Calculated properties

Q: What does r²SCAN give for tetragonal In2MgBa3 (space group P4/mmm)?
A: The energy above hull is 75 meV/atom, the cohesive energy is 2.47 eV/atom, the states at Fermi level is 0.82 per eV per atom, the unenhanced Sommerfeld coefficient is 11.52 mJ/(mol K²) and the density is 4.63 g/cm³.

Q: What does r²SCAN give for tetragonal platinum monoxide (PtO) (space group P42/mmc)?
A: The mean linear thermal expansion coefficient at 300 K is 4.514 10⁻⁶/K, the mean Grüneisen parameter at 300 K is 1.145, the heat capacity at constant pressure at 300 K is 38.26 J/(mol K) and the entropy at 298.15 K is 43.78 J/(mol K).

Task: estimate the r²SCAN result for monoclinic AlGa2Ca2 (space group C2/m).
Answer: energy above hull 4 meV/atom, cohesive energy 3.20 eV/atom, states at Fermi level 0.40 per eV per atom, unenhanced Sommerfeld coefficient 4.75 mJ/(mol K²) and density 3.51 g/cm³

Task: estimate the PBEsol+DMFT result for tetragonal Pt2CoSc3 (space group P4/mmm).
Answer: electronic heat capacity coefficient γ 14.976 mJ/(mol K²)

Q: What does ab initio molecular dynamics (r2SCAN+rVV10, at a learned potential's melting point) give for monoclinic Al14Ca13 (space group C2/m)?
A: The heat of fusion by ab initio dynamics is 410 kJ/mol, the change of volume on melting is 7.2 %, the volume of the crystal at the calculated melting point, by ab initio dynamics is 27.28 Å³ per atom, the density of the melt at the calculated melting point, by ab initio dynamics is 1.89 g/cm³ and the density of states at the Fermi level of the melt at the calculated melting point, by ab initio dynamics is 0.57 per eV and atom.

Task: estimate the r2SCAN+U result for triclinic MnPrGeO5 (space group P-1).
Answer: isochoric heat capacity (50 K) 21.6 J/(mol K), isochoric heat capacity (100 K) 63.2 J/(mol K), isochoric heat capacity (200 K) 120.0 J/(mol K), isochoric heat capacity (298 K) 151.2 J/(mol K), isochoric heat capacity (600 K) 184.0 J/(mol K) and isochoric heat capacity (1000 K) 193.6 J/(mol K)

Q: What does a learned potential, harmonic, at constant volume, without any electrons' part, on a structure that the potential relaxed and DFT didn't give for Si(NH2)2F2 (space group C2/m)?
A: The harmonic heat capacity at 298 K by a learned potential is 98.1 J/(mol K).

Q: What does r2SCAN+DMFT at 600 K with a fixed double counting, paramagnetic give for orthorhombic nickel monosilicide (space group Pmmn) (double counting: fixed, bands: r2scan, kelvin: 600)?
A: The paramagnet's gap by DMFT is 0.0 eV, the mass enhancement by DMFT is 1.11, the electronic heat capacity coefficient γ by DMFT, per formula unit is 1.2 mJ/(mol K²), the paramagnet's largest lasting local moment along one axis by DMFT is 0.00 μB and the largest instantaneous local moment along one axis by DMFT is 0.94 μB.
In experiments on NiSi (Pnma), the band gap is 0 eV (a metal, no gap) and the Sommerfeld coefficient is 1.73 mJ/(mol K²).

Task: estimate the r²SCAN result for tetragonal Al4Ta2Sc (space group I4/mmm).
Answer: energy above hull 25 meV/atom, cohesive energy 5.29 eV/atom, states at Fermi level 0.35 per eV per atom, unenhanced Sommerfeld coefficient 5.81 mJ/(mol K²), density 6.92 g/cm³ and formation energy with spin-orbit coupling -0.393 eV/atom

Q: What does r²SCAN give for monoclinic Y2Te4O11 (space group C2/c)?
A: The isochoric heat capacity (50 K) is 66 J/(mol K), the isochoric heat capacity (100 K) is 162 J/(mol K), the isochoric heat capacity (200 K) is 275 J/(mol K), the isochoric heat capacity (298 K) is 333 J/(mol K), the isochoric heat capacity (600 K) is 394 J/(mol K) and the isochoric heat capacity (1000 K) is 413 J/(mol K).

Task: estimate the PBEsol+DMFT result for hexagonal Au3Co2Ti3 (space group P-62m) (under an applied pressure of 2 GPa).
Answer: electronic heat capacity coefficient γ 19.904 mJ/(mol K²)

Task: estimate the r²SCAN result for hexagonal close-packed ruthenium metal (Ru).
Answer: lowest optical phonon at the zone centre (negative if imaginary) 192.2 cm⁻¹, mean linear thermal expansion coefficient at 300 K 6.034 10⁻⁶/K, thermal expansion coefficient across the c axis at 300 K 5.423 10⁻⁶/K, thermal expansion coefficient along the c axis at 300 K 7.256 10⁻⁶/K, mean Grüneisen parameter at 300 K 2.131 and heat capacity at constant pressure at 300 K 23.88 J/(mol K)
Experimentally, it has a linear thermal expansion coefficient of 6.4 10⁻⁶/K (hcp), a linear thermal expansion coefficient of 6.7 10⁻⁶/K (hcp, in the basal plane, 300 K), a linear thermal expansion coefficient of 8.8 10⁻⁶/K (hexagonal, along c, 323 K) and a heat capacity of 24.1 J/(mol K) (hcp, at 0 or 20 C, source inconsistent).

Task: estimate the PBEsol+DMFT result for tetragonal Pd2PtLi (space group P4/mmm).
Answer: electronic heat capacity coefficient γ 7.556 mJ/(mol K²)

Q: What does PBEsol+DMFT give for the rhombohedral Ga4NiCo2Ir (11-20) surface (space group R-3m) (4.1-Å-thick slab)?
A: The electronic heat capacity coefficient γ is 43.248 mJ/(mol K²).

Q: What does PET-OMAD-S (machine-learned potential) give for monoclinic hafnium dioxide (HfO2) (under an applied pressure of 2 GPa)?
A: The lowest optical phonon at the zone centre (negative if imaginary) is 130.8 cm⁻¹, the mean linear thermal expansion coefficient at 300 K is 9.530 10⁻⁶/K, the mean Grüneisen parameter at 300 K is 1.541, the heat capacity at constant pressure at 300 K is 57.45 J/(mol K) and the entropy at 298.15 K is 55.47 J/(mol K).
In experiments on HfO2 (P21/c) at ambient pressure, the heat capacity is 60.3 J/(mol K) (298.15 K, evaluated compilation). In experiments on HfO2 (monoclinic, P21/c) at ambient pressure, the linear thermal expansion coefficient is 5.8 10⁻⁶/K (ceramic, mean up to the upper temperature) and the standard entropy is 59.4 J/(mol K) (298 K).

Q: What does r²SCAN give for rhombohedral Ag12Pd5Sr2 (space group R-3m)?
A: The energy above hull is 34 meV/atom, the cohesive energy is 3.28 eV/atom, the states at Fermi level is 0.33 per eV per atom, the unenhanced Sommerfeld coefficient is 14.8 mJ/(mol K²) and the density is 9.16 g/cm³.

Q: What does r2SCAN+rVV10 give for K2SnAs2S6 (space group P-3)?
A: The isochoric heat capacity (50 K) is 87 J/(mol K), the isochoric heat capacity (100 K) is 163 J/(mol K), the isochoric heat capacity (200 K) is 230 J/(mol K), the isochoric heat capacity (298 K) is 252 J/(mol K), the isochoric heat capacity (600 K) is 268 J/(mol K) and the isochoric heat capacity (1000 K) is 272 J/(mol K).

Task: estimate the r²SCAN result for cubic Sn12Ni4Y (space group Im-3).
Answer: energy above hull 64 meV/atom, cohesive energy 3.79 eV/atom, states at Fermi level 0.36 per eV per atom, unenhanced Sommerfeld coefficient 14.4 mJ/(mol K²), density 7.58 g/cm³ and formation energy with spin-orbit coupling -0.151 eV/atom

Task: estimate the r2SCAN, harmonic result for orthorhombic Al2MgGeN4 (space group Pmn21).
Answer: ratio of the lowest phonon gap's upper edge to its lower (1 if there is no gap) by r2SCAN 1.01, zero-point energy by r2SCAN 90.9 meV per atom and vibrational entropy at 298 K by r2SCAN 95.2 J/(mol K)

Task: estimate the r²SCAN result for trigonal Sn2MnLa6S14 (space group P3).
Answer: vibrational entropy (50 K) 87 J/(mol K), vibrational entropy (100 K) 262 J/(mol K), vibrational entropy (200 K) 557 J/(mol K), vibrational entropy (298 K) 761 J/(mol K), vibrational entropy (600 K) 1145 J/(mol K) and vibrational entropy (1000 K) 1435 J/(mol K)

Task: estimate the PBEsol+DMFT result for Nb2Ir2In (space group P4/mbm).
Answer: electronic heat capacity coefficient γ 6.635 mJ/(mol K²)

Q: What does r²SCAN give for orthorhombic Li2K3F6 (space group Fmmm)?
A: The energy above hull is 34 meV/atom, the cohesive energy is 3.74 eV/atom, the states at Fermi level is 0.30 per eV per atom, the unenhanced Sommerfeld coefficient is 7.8 mJ/(mol K²) and the density is 2.58 g/cm³.

Q: What does r²SCAN give for tetragonal Rh2Hf2La (space group I4/mmm)?
A: The energy above hull is 53 meV/atom, the cohesive energy is 6.22 eV/atom, the states at Fermi level is 0.81 per eV per atom, the unenhanced Sommerfeld coefficient is 9.50 mJ/(mol K²), the density is 10.46 g/cm³ and the formation energy with spin-orbit coupling is -0.714 eV/atom.

Task: estimate the r²SCAN result for YMnSi (space group P4/nmm).
Answer: energy above hull 0.0 meV/atom, cohesive energy 4.68 eV/atom, states at Fermi level 0.38 per eV per atom, unenhanced Sommerfeld coefficient 2.70 mJ/(mol K²) and density 4.93 g/cm³